[DFT-PBEsol] rhombohedral NiCoFe2(11-20) surface in #160, 4.9-Å-thick slab (remark: doubtful: the cells may differ in a second way, such as a distortion that only some of them made, so their differences needn't come from the stated change): surface energy per unit area = 2.68 J/m2
[DFT-r2SCAN] rhombohedral GaAuAg2Y4 in #166: Im ε_inter at ħω = 3 eV = 11, Im ε_inter at ħω = 5 eV = 5.2
[DFT-r2SCAN] LaYNi2 in Amm2: nearest-neighbour Ni–Ni distance = 2.64 Å, closest Y–Ni contact distance = 2.83 Å, closest La–Ni contact distance = 2.90 Å
[DFT-r2SCAN] tetragonal Al2Y2La in #127: volume-normalised absorption cross-section of a small spherical particle in water over 400–700 nm = 22 μm²/μm³, volume-normalised absorption cross-section of a small spherical particle in water over 700–1350 nm = 6.1 μm²/μm³
[DFT-r2SCAN] Ba7Nb3O15 in P1: m_e* = 9.90 m_e
[DFT-r2SCAN] YbCmO4 in R-3m: ħω_p (intraband, unscreened) = 1.87 eV, minimum unscreened ħω_p over polarizations = 1.37 eV, energy of the lowest plasmon mode = 15.21 eV, α_s (opaque sample) = 68 %, luminous transmittance of a 10 nm thick film = 60 %, hyperbolic window width = 0.00 eV
[LDA (VWN)] tetragonal Fe2USi2 in #139, (001) in-plane biaxial strain of +1.5%: D(E) averaged from about 0.2 eV below to about 0.2 eV above E_F = 0.891 states/eV per atom, largest local magnetic moment (spin contribution) = 0.001 μ_B
[DFT-r2SCAN] rhombohedral InZr2P3O12 in #167: static dielectric constant ε_0 = 25.2
[DFT-HSE06] SbSiTe3 in R-3, N on Te's site: trap level E_t − E_v (0/1-) = 0.01 eV, trap depth E_c − E_t (0/1-) = 0.91 eV
[DFT-r2SCAN] cubic In2La6NO in #225 (remark: without LO-TO splitting): highest phonon wavenumber at q = 0 (without LO–TO splitting) = 342 cm-1
[linear response in r2SCAN] Ti2GeC MAX phase in #194: EPC constant λ = 0.362
[DFT-r2SCAN] Sc6Ge2SiS3 in C2/m: formation energy = -1.49 eV atom⁻¹
[DFT-r2SCAN] cubic PdNi4Nb in #216: normalized volume derivative of the magnetic moment, (V/M)(dM/dV) = 3.57, modulus of hydrostatic compression = 231 GPa
[DFT-r2SCAN] triclinic Ca2CuP2O8 in #2: single-crystal elastic constant C24 = -14.7 GPa, single-crystal elastic constant C25 = -0.6 GPa, single-crystal elastic constant C26 = -12.5 GPa, single-crystal elastic constant C34 = -13.1 GPa, single-crystal elastic constant C35 = 10.0 GPa, single-crystal elastic constant C36 = -1.5 GPa
[r2SCAN+rVV10] Ba3Ga2Bi4 in C2/c: m_e* = 0.31 m_e
[HSE06+SOC] trigonal SbTe in #164: intrinsic conductivity normalised by the relaxation time τ at 300 K = 4.2 ×10¹⁸ per Ω m s, intrinsic conductivity normalised by the relaxation time τ at 600 K = 5.6 ×10¹⁸ per Ω m s, intrinsic conductivity normalised by the relaxation time τ at 900 K = 7.6 ×10¹⁸ per Ω m s
[DFT-r2SCAN] tetragonal NiBaS2 in #129: Curie–Weiss θ = -283 K
[DFT-r2SCAN] orthorhombic PdBa in #63, neutral Ba-site vacancy (VBa), Ba-rich conditions: defect formation energy without geometry optimisation = 3.26 eV, total magnetic moment change ΔM = 0.0 μ_B
[DFT-PBEsol] rosiaite-type PbSb2O6, under 2.5 GPa: calculated smallest direct gap = 2.359 eV
[DFT-r2SCAN] Hf2ZrPd in P4/mmm: N_5d(E_F) of Hf in states/(eV·Hf atom) = 0.87, N_4d(E_F) of Zr in states/(eV·Zr atom) = 0.62, N_4d(E_F) of Pd in states/(eV·Pd atom) = 0.25
[DFT-r2SCAN] orthorhombic ZrCaS3 in #62: ratio of bulk to shear moduli (K/G) = 2.18, longitudinal sound velocity = 5.71 km/s, S-wave velocity V_S = 3.05 km/s, average acoustic velocity = 3.40 km/s, θ_D = 368 K, theoretical minimum κ_L = 0.87 W/m·K
[DFT-HSE06] tetragonal ZnLiPS4 in #82: calculated band-gap energy = 3.85 eV; vs expt.: band gap = 3.38 eV (powder, optical gap)
[r2SCAN+rVV10 shifted to the HSE06 gap] monoclinic SnHgBrCl in #6: calculated E_onset − E_g = 0.41 eV, E_onset (direct absorption, α = 10/μm) = 2.42 eV, direct contribution to the absorption coefficient at 589 nm = 2.1 per μm, limiting efficiency of a 0.5-micrometre-thick solar cell based on the direct absorption spectrum = 16.4 %
[DFT-r2SCAN] monoclinic ZnAu4Pd in #12: L* = 82, CIE 1976 a* coordinate = 3, yellowness (b*) = 8, CIELAB chroma C* = 9
[DFT-r2SCAN] triclinic Ta2Ti3BiCa3CsO16 in #2: volume = 13.2 Å³/atom
[DFT-r2SCAN] hexagonal Nb2Sr4O9 in #176: single-crystal elastic constant C11 = 180 GPa, single-crystal elastic constant C12 = 88.1 GPa, single-crystal elastic constant C13 = 57.7 GPa, single-crystal elastic constant C33 = 114 GPa, single-crystal elastic constant C44 = 41.3 GPa
[r2SCAN+rVV10 with HSE06 band edges] orthorhombic CrO3 in #40, As substitutional on Cr (AsCr): trap level E_t − E_v (1+/0) = 1.60 eV, trap depth E_c − E_t (1+/0) = 1.81 eV, trap level E_t − E_v (0/1-) = 2.04 eV, trap depth E_c − E_t (0/1-) = 1.37 eV
[r2SCAN+rVV10] monoclinic SnFeMnSe3 in #12: volume = 25.6 Å³/atom
[DFT-r2SCAN] cubic AlCdCoRh in #216 (remark: doubtful: the cells may be in different spin or electronic states, so their differences needn't come from the stated change; without LO-TO splitting): highest phonon wavenumber at q = 0 (without LO–TO splitting) = 266 cm-1
[DFT-r2SCAN] monoclinic ordered Ga0.25Al0.75N in #6: conduction-band density-of-states effective mass = 0.29 m_e, effective density of states in the conduction band at 300 K = 3.9e+18 cm^-3, energy separation to the next conduction band = 1.95 eV, hole effective mass m_p* = 1.8 m_e, density-of-states mass m_d* for holes = 3.1 m_e, valence-band effective DOS at 300 K = 1.4e+20 cm^-3
[DFT-r2SCAN] hexagonal Ru8B3(10-10) surface in #194: surface energy per unit area = 2.79 J/m2
[DFT-PBEsol] Y2Pd in Pnma, (112) surface: surface energy per unit area = 1.17 J/m2